Simulation summary

## La2Th5O13 (R3m)
r²SCAN results
energy spacing of the two uppermost valence bands: 0.13 eV

## AlPSe4 (P-42c)
r2SCAN+SOC results
SOC-corrected r2SCAN band gap: 1.82 eV

## Ni2MnGa (C2/m)
r²SCAN results
free-carrier plasma frequency: 5.54 eV
Fermi-surface rms average of vF: 6.61 ×10⁵ m/s
bulk resistivity × electron mean free path: 12.1 ×10⁻¹⁶ Ω m²
min. plasma freq.: 5.39 eV
largest principal value of ωp: 5.68 eV
ρλ product along the best axis: 11.0 ×10⁻¹⁶ Ω m²

## NbSiSb (P4/nmm)
r2SCAN+SOC results
remark: The undoped crystal's own electrons and holes change the coefficient by 10 μV/K or more up to 10²¹ per cm³ at 300 K, up to 10²¹ at 600 K and up to 10²¹ at 900 K, and the second set's often at heavier doping and lower temperature too. Those values, of which some even have their sign reversed, hang on the overlap, and on giving electrons and holes the same relaxation time. HSE06 gives these bands no gap
300 K intrinsic carrier concentration: 7.5e+20 per cm³
600 K intrinsic carrier concentration: 8.1e+20 per cm³
900 K intrinsic carrier concentration: 9e+20 per cm³

## La4Y3MgTe8 (R-3m)
r2SCAN+rVV10 results
Re εr at 633 nm wavelength: 0.10
Im(ε) at 633 nm: 4.1

## BaSrTi2O6(100) [I4mm] [perovskite (110)]/CdCN2(11-20) [R-3m]
r2SCAN+rVV10 results
work of separation (WoS): 1.10 J/m2
closest atomic contact across the interface: 2.14 Å
interface dipole: 0.193 eV

## SrAg6In4 (P-6)
r²SCAN results
Sr 4d contribution to N(EF) in states per eV per Sr atom: 0.69
Ag 4d contribution to N(EF) in states per eV per Ag atom: 0.058
In 5s contribution to N(EF) in states per eV per In atom: 0.093
In 5p contribution to N(EF) in states per eV per In atom: 0.58

## NiSO4·H2O (C2/c)
PBE results
shear modulus of a randomly oriented polycrystal: 33.0 GPa
effective isotropic Young modulus Y: 83.9 GPa
Poisson's ratio (polycrystalline average): 0.269
C11: 146 GPa
C12: 61.7 GPa
C13: 34.5 GPa

## BaLaAlTiO6 (P4/nmm), pH: 7
a Pourbaix diagram (r2SCAN, with tabulated energies of ions and oxides) results
ΔG_pbx (pH 7, 1.23 V): 0.15 eV per atom
atomic fraction lost to dissolution or gas evolution at pH 7 and 1.23 V (excluding O and H): 50 %
volume ratio of oxygen-containing solid products to the parent phase at pH 7 and 1.23 V: 0.7

## RbPuTiCl6 (C2/c)
r2SCAN+U+rVV10 shifted to the HSE06 gap results
b-axis refractive index at 589 nm: 0.98
principal refractive index at 589 nm (5° from a): 1.55
589 nm index of refraction with vibration direction nearly normal to (001): 1.71

## MgZnS2 (P-4m2), Sb-for-S substitution, substitution level 1/16
HSE06 results
remark: doubtful
calculated largest gap near EF: 1.242 eV

## Hf4Ni2Al5 (P2/m)
r²SCAN results
C_abs/V of a small sphere in water (400–700 nm): 13 μm²/μm³
C_abs/V of a small sphere in water (700–1350 nm): 4.8 μm²/μm³

## BeInAlS4 (I-4)
PBEsol results
shear modulus (VRH average): 28.60 GPa
polycrystalline Young's modulus (Hill): 72.34 GPa
C11: 75.33 GPa
C12: 36.36 GPa
C13: 41.43 GPa
C33: 72.19 GPa

## Ba2SrUO6 (P21/c)
r²SCAN results
phonon free energy at 50 K: 46 meV/atom
phonon free energy at 100 K: 43 meV/atom
phonon free energy at 200 K: 27 meV/atom
phonon free energy at 298 K: 2 meV/atom
phonon free energy at 600 K: -114 meV/atom
phonon free energy at 1000 K: -325 meV/atom

## Sr2ZnO3 (C2/c)
r²SCAN results
elastic constant C44: 60.4 GPa
elastic constant C55: 52.8 GPa
elastic constant C66: 39.6 GPa
elastic constant C15: -16.5 GPa
elastic constant C25: -4.5 GPa
elastic constant C35: 7.6 GPa

## CaLa5N6 (C2/m)
r²SCAN results
minimum lanthanum–nitrogen bond distance d_min: 2.51 Å
minimum calcium–nitrogen bond distance d_min: 2.59 Å

## HfSe3 (P21/m), (100) surface, ending in Se over Se and Hf
r2SCAN+rVV10 results
directionally averaged tensile surface stress: 0.1 N/m

## Ge27Se50S23 glass
r2SCAN+rVV10 results
remark: a learned potential made the glass; this method failed its lab check; its conductivities tend to be low
κAF(300 K): 0.142 W m⁻¹ K⁻¹
thermal diffusivity κ/(ρc) at 300 K: 0.112 mm²/s

## Y2ScAl3 (P4/mmm)
r²SCAN results
imaginary part of the interband dielectric function at 0.5 eV: 9.5
imaginary part of the interband dielectric function at 0.75 eV: 17
imaginary part of the interband dielectric function at 1 eV: 27
imaginary part of the interband dielectric function at 1.25 eV: 29
imaginary part of the interband dielectric function at 1.5 eV: 32
imaginary part of the interband dielectric function at 2 eV: 30

## C8H12MnN2O4S (Pmc21)
r2SCAN+rVV10 results
mean net atomic charge of N from Bader analysis: -1.17 e
mean net atomic charge of H from Bader analysis: 0.17 e
mean net atomic charge of Mn from Bader analysis: 1.54 e
mean net atomic charge of C from Bader analysis: 0.05 e
mean net atomic charge of O from Bader analysis: -1.43 e
mean net atomic charge of S from Bader analysis: 4.05 e

## Sc2NpPuO8 (Cmmm)
r2SCAN+U results
convex hull distance ΔE_hull: 72 meV/atom
ρ: 7.25 g/cc

## Li2Nb4O11 (C2/c), holes
r2SCAN+SOC results
absolute Seebeck coefficient S(T = 600 K) at doping level N = 1e+18 cm⁻³: 765 uV/K
absolute Seebeck coefficient S(T = 600 K) at doping level N = 1e+19 cm⁻³: 567 uV/K
absolute Seebeck coefficient S(T = 600 K) at doping level N = 1e+20 cm⁻³: 371 uV/K
absolute Seebeck coefficient S(T = 600 K) at doping level N = 1e+21 cm⁻³: 189 uV/K

## C10H14Cl6N4Sn (P-1), 119Sn Mössbauer parameters
r2SCAN+rVV10 results
isomer shift at Sn nuclei (CaSnO3 or SnO2 standard): 0.66 mm/s
quadrupole splitting ΔEQ of Sn: -0.07 mm/s
main component Vzz of the EFG tensor at Sn: 0.79 ×10²¹ V/m²
ηQ(Sn): 0.25

## Ti6Sb2S (P-62m)
r²SCAN results
hyperbolic window width: 0.00 eV
⟨ε2^inter⟩ (800–2500 nm): 40